DFT results

At the r²SCAN level, CeCd in P4/mmm shows a net magnetic moment μ of 0.00 μB/atom.

At the r²SCAN level, NdFe2Ge2 in #139 (remark: 4f moments left out) shows a net magnetic moment μ of 1.07 μB/atom. As measured, NdFe2Ge2 (I4/mmm) has a saturation moment per atom of 0.64 μB (in a saturating field, along c, 2 K, SQUID magnetisation at 55 kOe).

According to HSE, CsNdS2 in #194 ((0001) biaxial strain, ε = +1.5%) has a net magnetic moment μ of 0.75 μB/atom.

According to r²SCAN+U, Mg7VO8 in R-3m has a net magnetic moment μ of 0.00 μB/atom.

At the HSE level, inverse trirutile Cr2WO6 in P42/mnm (remark: not the ground state) shows a net magnetic moment μ of 0.67 μB/atom.

At the r²SCAN+U level, ZnNiVO4 in #74 shows a net magnetic moment μ of 0.43 μB/atom.

According to r²SCAN, Nb5Co4Ge in #12 (remark: the magnetic order is undecided) has a net magnetic moment μ of 0.91 μB/atom.

According to GGA-PBEsol, Fe2MnB2 in #127 has a net magnetic moment μ of 0.93 μB/atom.